First-principles data

Q: What does HSE06+SOC give for holes in BiNbO4 (space group P-1)?
A: The peak τ-scaled power factor σS²/τ at 300 K is 7.5 ×10¹⁰ W/(m K² s), the peak τ-scaled power factor σS²/τ at 600 K is 12 ×10¹⁰ W/(m K² s) and the peak τ-scaled power factor σS²/τ at 900 K is 13 ×10¹⁰ W/(m K² s).

Task: estimate the Boltzmann equation in r²SCAN+U result for mcconnellite (CuCrO2) (temperature: 300) (remark: without scattering by spins).
Answer: average κ_lat (r2SCAN+U, 300 K) 66.0 W m-1 K-1, r2SCAN+U BTE phonon thermal conductivity κph in the direction of poorest heat conduction at 300 K 62.26 W m-1 K-1 and κ_lat anisotropy ratio (max/min) at 300 K from BTE calculations using r2SCAN with a Hubbard U correction 1.18
As measured, CuCrO2 (R-3m) has a thermal conductivity of 5.5 W/(m K) (polycrystal, 300 K).

Task: estimate the r2SCAN result for cubic Sc2PtZn (space group Fm-3m, No. 225).
Answer: 11 component of the elastic stiffness tensor in Voigt notation 164 GPa, 12 component of the elastic stiffness tensor in Voigt notation 92.7 GPa and 44 component of the elastic stiffness tensor in Voigt notation 62.0 GPa

Q: What does r2SCAN give for BaIrIn2 (space group Cmcm)?
A: The a-axis length is 4.490 Å, the b is 11.64 Å, the lattice parameter c is 8.054 Å, the crystallographic density Dx is 8.822 g/cm3, the mean nearest-neighbour distance is 2.884 Å and the shortest center-to-vertex distance in the In coordination polyhedron is 2.800 Å.
When it is measured, a = 4.433, b = 11.513, c = 8.06 Å (diffraction, on the paper's own axes).

Q: What does r2SCAN give for KTlRhF6 (space group P312)?
A: The abs(m_spin) on Rh (SOC) is 0.31 μB.

Task: estimate the HSE06 result for the cobalt 2p3/2 core state in trigonal CoTe2 (space group P-3m1, No. 164).
Answer: binding energy EB (EF = 0) 776.08 eV

Q: What does r²SCAN+rVV10 give for amorphous Zr81Ti19 oxide (remark: a learned potential made the glass; this method failed its lab check; its conductivities tend to be low)?
A: The thermal conductivity at 600 K from Allen-Feldman theory is 1.25 W m-1 K-1.

Q: What does r2SCAN give for tetragonal Y5GeSi2 (space group I4/mcm, No. 140)?
A: The number of electrons in occupied 4d states per Y atom is 2.1, the normalized first moment of the occupied Y 4d projected density of states about EF is -1.87 eV, the number of electrons in occupied 4s states per Ge atom is 1.4, the normalized first moment of the occupied Ge 4s projected density of states about EF is -8.46 eV, the number of electrons in occupied 4p states per Ge atom is 3.3 and the normalized first moment of the occupied Ge 4p projected density of states about EF is -2.27 eV.

Q: What does HISS give for a rhombohedral YAuO2(10-10) slab (space group R-3m, No. 166) (10.2 Å thick film)?
A: The work function is 4.97 eV.

Q: What does r²SCAN+SOC give for p-type carriers in orthorhombic NaMgH3 (space group Pnma, No. 62)?
A: The Seebeck coefficient (1e+18 cm⁻³ doping, 900 K) is 740 μV K⁻¹, the Seebeck coefficient (1e+19 cm⁻³ doping, 900 K) is 542 μV K⁻¹, the Seebeck coefficient (1e+20 cm⁻³ doping, 900 K) is 349 μV K⁻¹ and the Seebeck coefficient (1e+21 cm⁻³ doping, 900 K) is 182 μV K⁻¹.

Q: What does HSE06 give for tetragonal YNiP2 (space group I-4m2, No. 119)?
A: The B0 is 128 GPa.

Task: estimate the r2SCAN result for α-CdCrO4.
Answer: volume per atom 14.3 Å^3/atom
When it is measured, the volume is 14.29 Å³/atom (diffraction).

Q: What does r2SCAN give for YZr2Al6 (space group P6/mmm)?
A: The volume per atom is 18.8 Å^3/atom.

Task: estimate the r2SCAN result for tetragonal Sc2ZrCu3 (space group P4/mmm, No. 123).
Answer: NN Sc–Cu separation 2.79 Å and NN Zr–Cu separation 2.84 Å

Q: What does r²SCAN+U give for cubic CuPd2O4 (space group Fd-3m, No. 227)?
A: The wavelength of the dip in R(λ) is 460 nm and the reflectance at the dip minimum is 35 %.

Task: estimate the r²SCAN+rVV10 result for a H-phase Ti2AlN (0001)/orthorhombic YF3 (010) stack.
Answer: minimum atom–atom distance between film and substrate 2.07 Å and interface dipole (ID) 1.52 eV

Task: estimate the r2SCAN result for Ba2Pd4AgGa3 (space group P-4m2).
Answer: hyperbolic bandwidth 0.00 eV and interband ε2 averaged over 800–2500 nm 34

Q: What does r²SCAN+U give for trigonal AgMnVCl6 (space group P-31c, No. 163)?
A: The electron effective mass in the ab plane is 4.2 mₑ and the electron effective mass along c is 12 mₑ.

Q: What does MACE-MPA-0+D3(BJ) (machine-learned potential) give for monoclinic Cs2BaPb2Te4 (space group C2/m, No. 12)?
A: The B0 is 14 GPa.

Q: What does r2SCAN give for orthorhombic Ti3TaC4 (space group Cmmm, No. 65)?
A: The calculated band gap with SOC is 0.00 eV.

Task: estimate the r2SCAN result for Fe2CoNi8 (space group C2/m).
Answer: total magnetic moment per atom 1.23 Bohr magnetons per atom

Task: estimate the PBEsol result for hexagonal Mn5Ni (space group P6_3/mmc, No. 194).
Answer: total magnetic moment per atom 0.71 Bohr magnetons per atom

Q: What does r2SCAN give for glassy Se50Sb21Te17Ge12 (remark: a learned potential made the glass)?
A: The static dielectric constant is 20.851.

Task: estimate the r2SCAN result for orthorhombic La2Re3B7 (space group Pcca, No. 54).
Answer: ρ × λ (worst axis) 65.8 ×10⁻¹⁶ Ω m²